At the r2SCAN+SOC level, electrons in zirconium tin sulfide Zr3Sn2S8 in C2/m, monoclinic (remark: The undoped crystal's own electrons and holes change the coefficient by 10 μV/K or more up to 10¹⁸ per cm³ at 600 K and up to 10¹⁹ at 900 K, and the second set's often at heavier doping and lower temperature too. Those values hang on the gap, and on giving electrons and holes the same relaxation time. r2SCAN usually makes a gap too narrow. HSE06 gives these bands a gap of 1.03 eV) shows a Seebeck coefficient at 300 K (doping 1e+18 per cm³) of -452 μV/K, a Seebeck coefficient at 300 K (doping 1e+19 per cm³) of -261 μV/K, a Seebeck coefficient at 300 K (doping 1e+20 per cm³) of -116 μV/K and a Seebeck coefficient at 300 K (doping 1e+21 per cm³) of -49 μV/K.

According to DFT-PBEsol, SrHg3Ga in I4mm (+1.5% uniaxial strain along [100], other dimensions held) has a lowest optical phonon at the zone centre (negative if imaginary) of 22.65 cm⁻¹.

According to DFT-r2SCAN, RbV2O4(IO3)3 in Ima2 has a mean Bader charge (Rb) of 0.92 e, a mean Bader charge (V) of 2.34 e, a mean Bader charge (I) of 2.74 e and a mean Bader charge (O) of -1.06 e.

At the r2SCAN+rVV10 level, selenium dioxide in Cc, monoclinic shows a volume of 15.5 Å³/atom. Measurements on SeO2 (P42/mbc) find a volume of 14.75 Å³/atom (286 K, diffraction).

According to DFT-HSE06, Rb2K2O(NO2)2 in Immm, orthorhombic has a computed band gap of 1.41 eV.

According to r2SCAN+SOC, WRu3 intermetallic in P63/mmc, hexagonal has a density of states within about 0.2 eV of the Fermi level of 0.996 states/eV per atom.

According to DFT-r2SCAN, ordered In0.8Ga0.2Sb in Imm2, orthorhombic ((001) biaxial strain, ε = -2.4%) has a volume of 33.0 Å³/atom.

At the MACE-MPA-0 (machine-learned potential) level, V2Cr3 intermetallic in I4/mmm, tetragonal ((110) biaxial strain, ε = -0.5%) shows a volume of 12.3 Å³/atom.

At the DFT-r2SCAN level, the 119Sn Mössbauer spectrum of ordered Mg1.5Zn0.5Sn in Ibam, orthorhombic shows an isomer shift against CaSnO3 or SnO2 (Sn) of 1.98 mm/s, a quadrupole splitting (Sn) of 0.64 mm/s, a field gradient Vzz (Sn) of -7.34 ×10²¹ V/m² and a field gradient's asymmetry (Sn) of 0.52.

At the r2SCAN shifted to the HSE06 gap level, LiBiSeS in R3m, rhombohedral shows a computed onset above band gap of 0.44 eV, an onset of direct absorption at 10 per μm of 2.72 eV, a direct absorption at 589 nm of 0.67 per μm and an efficiency of an ideal solar cell 0.5 μm thick by direct absorption of 17.3 %.

At the r2SCAN+D3(BJ) level, a sheet of SrO4Cl2 in Ccce, orthorhombic (2 ML) shows a hole mass (harmonic mean over directions) of 3.091 m_e.

According to DFT-r2SCAN, Ba2Au4Zn3Bi intermetallic in P-4m2, tetragonal has an interband ε2 (0.5 eV) of 94, an interband ε2 (0.75 eV) of 53, an interband ε2 (1 eV) of 41, an interband ε2 (1.25 eV) of 34, an interband ε2 (1.5 eV) of 27 and an interband ε2 (2 eV) of 16.

According to DFT-r2SCAN, HfOSe in P4/nmm, tetragonal has a computed smallest direct gap of 1.382 eV.

According to DFT-r2SCAN, ScCu3Al2 intermetallic in P63/mmc, hexagonal has a mean Bader basin volume (Sc) of 11.0 Å³, a mean Bader basin volume (Cu) of 18.8 Å³ and a mean Bader basin volume (Al) of 9.7 Å³.

At the DFT-r2SCAN level, ordered Hf0.2Zr0.8N in I4/m, tetragonal shows a daylight through a 10 nm film of 65 %, a width of hyperbolic range of 0.00 eV and a mean interband ε2 from 800 to 2500 nm of 8.4.

At the DFT-r2SCAN level, Mn4Co3Ru intermetallic in Pmmm, orthorhombic shows a permittivity at 633 nm (ε1) of 7.8 and a permittivity at 633 nm (ε2) of 16.

According to r2SCAN+rVV10 with HSE06 band edges, the Y3TaO7(010) (C2221)/Bi2GeO5(100) (Cmc21) interface has a valence offset (film less substrate) of -0.13 eV.

At the DFT-r2SCAN level, the zinc gallium aluminum sulfide ZnGaAlS4 in I-4, tetragonal (evaluated at temperature T = 600 K) shows a frequency below which heat is carried (50%) of 47 cm-1 and a frequency below which heat is carried (90%) of 83 cm-1.

At the DFT-PBEsol level, Ru3AgCo3 intermetallic in R3m, rhombohedral (using the Ru3CuCo3 cell parameters) shows a density of states within about 0.2 eV of the Fermi level of 1.176 states/eV per atom, a spin polarisation near the Fermi level of -13.79 % and a largest spin moment on one atom of 1.380 μB.

According to r2SCAN+U and HSE06, CuCo(PO4)2 in P21/m, monoclinic has a static dielectric constant of 9.1.

According to DFT-r2SCAN, a random alloy of Zr0.5Th0.5Ge2 in Cmcm, orthorhombic has a mean nearest neighbour distances (Zr–Ge) of 2.99 Å and a mean nearest neighbour distances (Th–Ge) of 3.09 Å.

At the r2SCAN+U level, Ba2MgMo4O10(SeO3)4 in P1, triclinic shows a mean electron effective mass of 23.00 m_e.

According to r2SCAN with HSE06 band edges, Zn-site Al in indium gallium zinc oxide in Cmcm, orthorhombic (remark: further charges may be stable) has a transition level above valence band (+1/0) of 2.72 eV and a transition level below conduction band (+1/0) of 0.02 eV.

According to SCAN, WGe2 in I4/mmm (+0.5% uniaxial strain along [110]) has a density of states within about 0.2 eV of the Fermi level of 0.176 states/eV per atom and a mean Fermi velocity of 4.765 10⁵ m/s.